{"compound": "BaCu4P2", "space_group": "P2/m", "method": "r²SCAN", "mean density of states in a window of roughly ±0.4 eV centred on EF [states/eV per atom]": 0.338}
{"compound": "trigonal Sn11GeSe24", "space_group": "P-3m1", "method": "r²SCAN", "mass per unit volume [g/cm³]": 5.61, "decomposition energy (negative if stable) [meV/atom]": 24, "E_coh [eV/atom]": 3.18}
{"compound": "(321) tetragonal DyCu4Zn2 surface", "space_group": "I4/mmm", "method": "r²SCAN", "surface energy σ [J/m^2]": 1.50}
{"compound": "Pd2AuZn", "space_group": "P4/mmm", "method": "r²SCAN", "density of states at the Fermi level with spin-orbit coupling [per eV per atom]": 0.25}
{"compound": "orthorhombic La3GeSe2", "space_group": "Immm", "method": "r²SCAN+rVV10", "orbital-resolved DOS at EF for La 5d (eV⁻¹ per La atom)": 0.47, "orbital-resolved DOS at EF for La 4f (eV⁻¹ per La atom)": 0.082, "orbital-resolved DOS at EF for Ge 4s (eV⁻¹ per Ge atom)": 0.002, "orbital-resolved DOS at EF for Ge 4p (eV⁻¹ per Ge atom)": 0.16, "orbital-resolved DOS at EF for Se 4p (eV⁻¹ per Se atom)": 0.047}
{"compound": "tetragonal Ca2CoRu3Ge4", "space_group": "P-4m2", "method": "r²SCAN", "modulus of rigidity [GPa]": 54.6, "Young's modulus E [GPa]": 140, "negative ratio of transverse to axial strain": 0.28, "mass per unit volume [g/cm³]": 6.92, "B [GPa]": 107, "universal anisotropic index": 0.27}
{"compound": "monoclinic SrCaCe2As4", "space_group": "P2/m", "method": "HSE", "theoretical direct band gap [eV]": 1.08, "theoretical band gap including spin-orbit coupling [eV]": 0.99}
{"compound": "CdZn3SeTe2S", "space_group": "Pm", "method": "HSE", "E_f [eV/atom]": -0.70}
{"compound": "Nb6Zn7", "space_group": "R-3m", "method": "r²SCAN", "net magnetization [μ_B/atom]": 0.00}
{"compound": "hexagonal Ge2Te3", "space_group": "P63/mmc", "method": "rev-vdW-DF2", "E_f [eV/atom]": -0.04}
{"compound": "tetragonal Sr2Mg3AlSn4", "space_group": "P-4m2", "method": "r²SCAN", "imaginary part of the interband dielectric function at 3 eV": 20, "imaginary part of the interband dielectric function at 5 eV": 4.3}
{"compound": "monoclinic Cs2SiSe4", "space_group": "C2/m", "method": "r²SCAN+rVV10", "E_f [eV/atom]": -1.05}
{"compound": "monoclinic KLi2(OH)3", "space_group": "P21/m", "method": "r²SCAN+rVV10", "elastic stiffness constant C11 [GPa]": 74.8, "elastic stiffness constant C12 [GPa]": 22.9, "elastic stiffness constant C13 [GPa]": 23.3, "elastic stiffness constant C22 [GPa]": 84.9, "elastic stiffness constant C23 [GPa]": 18.8, "elastic stiffness constant C33 [GPa]": 69.4}
{"compound": "cubic Y2O3(110) on body-centered cubic W(110)", "method": "r²SCAN+rVV10", "remark": "this method missed its lab check", "out-of-plane electronic dielectric constant of the film": 3.78}
{"compound": "monoclinic GePN3", "space_group": "P21", "method": "r²SCAN", "frequency of the highest polar LO mode [cm^-1]": 1342}
{"compound": "cubic SiGe(110) grown on orthorhombic CdP2(100)", "method": "r²SCAN+rVV10 with HSE06 band edges", "valence band offset of SiGe with respect to CdP2 [eV]": 0.97, "conduction band offset of SiGe with respect to CdP2 [eV]": -0.13}
{"compound": "cubic germanium", "space_group": "Fd-3m", "system": "N interstitial migration, diamond-cubic, singly negative", "method": "r²SCAN", "remark": "At the lowest form or the saddle a carrier is only weakly bound, and spreads over much of the supercell", "ΔEm for 3D migration [eV]": 0.64}
{"compound": "monoclinic SnTe2S6", "space_group": "C2/m", "method": "r²SCAN+rVV10", "hole effective mass at 25° from [101] [m_0]": 0.66, "b-axis hole mass mh,b [m_0]": 0.94, "hole effective mass at 16° from [10−1] [m_0]": 3.2}
{"compound": "orthorhombic silver antimony ditelluride", "space_group": "Amm2", "method": "GGA-PBEsol", "longitudinal acoustic velocity (polycrystalline average) [km/s]": 3.401, "polycrystalline transverse sound velocity [km/s]": 1.621, "elastic Debye temperature θD [K]": 181.8, "observed": "AgSbTe2 (alloy, Fm-3m): longitudinal speed of sound 2.758 km/s (97% dense, ultrasonic pulse-echo), transverse speed of sound 1.629 km/s (97% dense, ultrasonic pulse-echo)"}
{"compound": "HfTi4Te10", "space_group": "P-3m1", "method": "r²SCAN+rVV10", "volume per atom [Å³/atom]": 27.9}
{"compound": "orthorhombic TiVRh2", "space_group": "Amm2", "method": "r²SCAN", "(ρλ)_max (worst transport axis) [×10⁻¹⁶ Ω m²]": 26.2}
{"compound": "alpha-hafnium(IV) fluoride", "method": "r²SCAN + spin-orbit coupling", "valence-band spin splitting [meV]": 0.00, "k-linear spin-splitting coefficient of the valence band [eV Å]": 0.00, "energy separation of the spin-split conduction bands [meV]": 0.00, "linear spin-splitting coefficient of the conduction band [eV Å]": 0.00}
{"compound": "Y4InAl3", "space_group": "P4/mmm", "method": "r²SCAN", "theoretical band gap Eg [eV]": 0.00}
{"compound": "hexagonal U3VSb5", "space_group": "P63/mcm", "method": "r²SCAN", "volume per atom [Å³/atom]": 25.5}